Calculated properties

BrCoO6Sr [P312, trigonal] (+0.5% uniaxial strain along [0001]) was studied in PBEsol, where its calculated direct band gap equals 0.893 eV.

Within HSE06, Hg2Cd4S3Se3 [P3m1] (-0.8% biaxial strain in the (0001) plane) is found to have a calculated direct band gap of 0.976 eV, an elastic strain energy of 1.196 meV/atom and an average in-plane stress (σxx + σyy)/2 (tensile > 0) of -0.763 GPa.

Within CAM-B3LYP, LuO6Sc2Y [P-3m1, trigonal] is found to have a calculated direct band gap of 8.094 eV.

Within PBEsol, Al4As2InP3 [Imm2, orthorhombic] is found to have a calculated direct band gap of 1.485 eV.

a (100)-oriented AgLiMoO4 surface [I-4, tetragonal] (10.1 Å film) was studied in HSE06, where its calculated direct band gap equals 4.551 eV.

InLi2SScSe3 [P1, triclinic] was studied in HSE12s, where its calculated direct band gap equals 3.556 eV.

Cl4CsCu4I2Rb [Pm, monoclinic] was studied in PBEsol, where its calculated direct band gap equals 2.027 eV.

Cs2KRbMg2Cd2Sb4 [Fmm2] (+2.4% uniaxial strain along [100]) was studied in LDA (remark: doubtful: the gap is so narrow that the bands may be crossed or inverted), where its calculated direct band gap equals 0.174 eV.

C8H16N2O8S2 [P-1, triclinic] (at 6 GPa) was studied in DD-RSH-CAM, where its calculated direct band gap equals 6.234 eV.

PbSSe3Zn3 [Pmm2, orthorhombic] (on the lattice of PbCd3SSe3) was studied in DD-PBE0, where its calculated direct band gap equals 2.010 eV.

Within SCAN+rVV10, Ca3In3O14Si2Ta [P321, trigonal] (on the lattice of Ca3Ga3Si2TaO14) is found to have a calculated direct band gap of 3.923 eV.

CsTl2NbSe4 [I-42m] (on the lattice of RbTl2NbSe4) was studied in HSE06, where its calculated direct band gap equals 2.759 eV.

Within LDA, CuNbO3 [C2/m, monoclinic] is found to have a calculated direct band gap of 1.157 eV. Measurements on it find a smallest direct gap of 2.09 eV (powder, diffuse reflectance).

AlGa6PSb6 [Imm2, orthorhombic] (-3% biaxial strain in the (001) plane) was studied in HSE06, where its calculated direct band gap equals 1.023 eV, its hole eff. mass (directional harmonic avg.) equals 0.181 m0, its elastic strain energy equals 16.35 meV/atom and its average in-plane stress (σxx + σyy)/2 (tensile > 0) equals -3.294 GPa.

Within TASK, KSe2Ta [P-6m2, hexagonal] is found to have a calculated direct band gap of 1.243 eV.

The (100) surface of Tl5Br4I [C2/m] (6.8 Å film) was studied in PBEsol, where its calculated direct band gap equals 2.146 eV.

Within TM, a (001)-oriented hafnium(IV) oxide surface [C2/m, monoclinic] (8.1 Å film) is found to have a calculated direct band gap of 4.303 eV. When bulk HfO2 (monoclinic, P21/c) is measured, the smallest direct gap is 5.61 eV (powder, 300 K, diffuse reflectance).

Within PBEsol, a (001)-oriented lutetium orthoniobate surface [C2/m, monoclinic] (13.5 Å film) is found to have a calculated direct band gap of 3.527 eV.

YbCl2 [Pnnm] (on the lattice of YbBr2) was studied in HSE06 (remark: 4f levels left out), where its calculated direct band gap equals 6.219 eV, its GH equals 11.74 GPa, its polycrystalline Young's modulus (Hill) equals 27.15 GPa, its Poisson's ratio (Voigt–Reuss–Hill average) equals 0.156, its longitudinal sound speed in the polycrystalline material equals 2.637 km s⁻¹ and its speed of sound (shear waves, polycrystal) equals 1.684 km s⁻¹.

Within r2SCAN+rVV10, BeHgMgS3 [Imm2, orthorhombic] (-1.5% biaxial strain in the (001) plane) is found to have a calculated direct band gap of 1.958 eV.

Within GLLB-SC, Br2I2Li2Zn [P1, triclinic] (-1% uniaxial strain along [010]) is found to have a calculated direct band gap of 5.566 eV.

Within HSE06, Cl4In2Mg [C2/m, monoclinic] is found to have a calculated direct band gap of 3.241 eV.

Within QSGW, F6HfLiNa [P312, trigonal] is found to have a calculated direct band gap of 13.58 eV.

Within LMBJ, MgTe3Zn2 [C2221, orthorhombic] is found to have a calculated direct band gap of 2.642 eV.